AgPbPuCl$_6$ (#102) | r2SCAN+rVV10 | magnetic moment per atom 0.6 μB per atom
TiCr$_5$Se$_6$ (#162) | DFT-PBEsol (remark: doubtful) | magnetic moment per atom 1.3 μB per atom
LiSr3Os2O9 (P-3m1) | DFT-r2SCAN | magnetic moment per atom 0.0 μB per atom
CaIrO$_3$ (#148) | DFT-r2SCAN | magnetic moment per atom 0.0 μB per atom [observed: CaIrO3 (Cmcm): saturation moment per atom 0.008 μB (polycrystal, 5 K, SQUID magnetometry)]
CrNiSi (#189) | DFT-r2SCAN | magnetic moment per atom 0.0 μB per atom
AgPd$_2$O$_4$ (#12) | DFT-r2SCAN | magnetic moment per atom 0.0 μB per atom
Na$_2$ZnSnO$_4$ (#10) | r2SCAN+rVV10 | magnetic moment per atom 0.0 μB per atom
Rb3Pb2NiF9 (P-3m1) | r2SCAN+U | magnetic moment per atom 0.0 μB per atom
Sn6Ge (C2/c) | DFT-r2SCAN | magnetic moment per atom 0.0 μB per atom
KMoPO$_5$Cl (#129), (100) face, slab thickness = 6.4 Å | rMS-RPBEl | magnetic moment per atom 0.1 μB per atom
CaHf$_2$SnS$_6$ (#26) | r2SCAN+rVV10 | magnetic moment per atom 0.0 μB per atom
CdCl2-type NiCl2 (R-3m) | BLYP (remark: it relaxed far from the starting structure) | magnetic moment per atom 0.7 μB per atom
double perovskite NiMnSc$_2$O$_6$ | r2SCAN+U | magnetic moment per atom 0.5 μB per atom
RuNi$_6$Ag$_3$ (#156) | DFT-PBEsol | magnetic moment per atom 0.2 μB per atom
Nb$_2$FeMn (#225) | HSEsol | magnetic moment per atom 0.7 μB per atom
FeNi$_2$Te$_4$ (#12), ε$_{biax}$ = +3% in the (001) plane, all other strains zero | DFT (LDA) | magnetic moment per atom 0.2 μB per atom
TiWTc$_2$ (#225) | DFT-r2SCAN | magnetic moment per atom 0.0 μB per atom
TiSe$_3$ (#11) | vdW-DF3-opt2 | magnetic moment per atom 0.0 μB per atom
CuHfVO$_5$ (#2) | DFT-r2SCAN | magnetic moment per atom 0.0 μB per atom
FePdAs (I-4m2) | DFT-r2SCAN | magnetic moment per atom 0.0 μB per atom
U$_2$Ni$_2$In (#127), ε$_{biax}$ = +2.4% in the (001) plane, all other strains zero | DFT-PBEsol | magnetic moment per atom 0.5 μB per atom
Ni$_2$FeGe (#216) | DFT-r2SCAN | magnetic moment per atom 0.8 μB per atom
Ba3Ce2UAs6 (C2/m) | r2SCAN+rVV10 | magnetic moment per atom 0.0 μB per atom
Ca$_4$Ge$_4$O$_{11}$ (#1) | r2SCAN+rVV10 | magnetic moment per atom 0.0 μB per atom